DFT results

Q: What does DFT-r2SCAN give for Li2HF in Pmc2_1 (remark: without LO-TO splitting)?
A: The highest zone-center phonon frequency is 1039 cm-1.

Q: What does DFT-r2SCAN give for sodium hexafluorohafnate(IV) (Na2HfF6) in P2_1/c?
A: The density is 4.91 g/cm³, the energy above competing phases is 7 meV/atom and the cohesive energy is 5.19 eV/atom.

Task: estimate the PBE+D3(BJ) result for a sheet of NbMoReS6 in Cm (2 layers).
Answer: cleavage energy 0.6 J/m2

Q: What does DFT-PBEsol give for alpha-hexaboron monoxide ((0001) plane strained biaxially by -3%)?
A: The lowest optical phonon at the zone centre (negative if imaginary) is 374.6 cm⁻¹, the mean lattice thermal conductivity at 300 K is 283.6 W/(m K), the lattice thermal conductivity across the c axis at 300 K is 317.1 W/(m K), the lattice thermal conductivity along the c axis at 300 K is 216.7 W/(m K) and the mean lattice thermal conductivity at 300 K with a single isotope of each element is 325.4 W/(m K).

Q: What does DFT-r2SCAN give for GdMnNiB6 in Imm2?
A: The energy above competing phases is 66 meV/atom and the states at Fermi level is 0.27 per eV per atom.

Task: estimate the DFT-r2SCAN result for CsSc5S8 in C2/m.
Answer: net magnetic moment 0.0 μB/atom

Q: What does DFT-PBEsol give for CaSSe4 in Cmcm?
A: The volume is 28 Å³/atom.

Task: estimate the DFT-r2SCAN result for barium carbonate (BaCO3) in P6_3mc.
Answer: density 4.33 g/cm³, energy above competing phases 17 meV/atom and cohesive energy 6.07 eV/atom
In experiments on BaCO3 (witherite, Pnma), the density is 4.3 g/cm³.

Q: What does r²SCAN+U give for K3Na2Mn3F12 in Pmm2?
A: The density is 3.23 g/cm³, the energy above competing phases is 30 meV/atom and the states at Fermi level is 0.31 per eV per atom.

Task: estimate the r²SCAN+rVV10 result for LaAcCl4F2 in P-6m2.
Answer: formation energy -3.4 eV/atom

Q: What does r²SCAN+rVV10 give for MgZrN2 in P-6m2?
A: The volume is 13 Å³/atom.

Q: What does DFT-PBEsol give for α-GeTe in R3m?
A: The shear modulus (Hill average) is 33.49 GPa, the Young's modulus (Hill average) is 80.22 GPa, the elastic constant C11 is 106.7 GPa, the elastic constant C12 is 18.85 GPa and the elastic constant C13 is 25.93 GPa.
Experiment gives it a shear modulus of 20 GPa (resonant ultrasound spectroscopy at room temperature) and a Young's modulus of 58.5 GPa (rhombohedral, ceramic, 300 K, derived from ultrasonic sound velocities).

Task: estimate the DFT-r2SCAN result for Ti2Nb3Re2Cu in R-3m.
Answer: shear modulus 72.1 GPa and Young's modulus 193 GPa

Task: estimate the r²SCAN+rVV10 result for ZrTi2Pt in P42/mmc.
Answer: net magnetic moment 0.0 μB/atom

Task: estimate the r²SCAN linear response, Monte Carlo result for TiTc2O6 in P4_2/mnm.
Answer: Néel temperature by linear response 237 K

Q: What does r²SCAN+rVV10 give for Fr2AgTaS4 in Fddd?
A: The calculated band gap is 2.8 eV.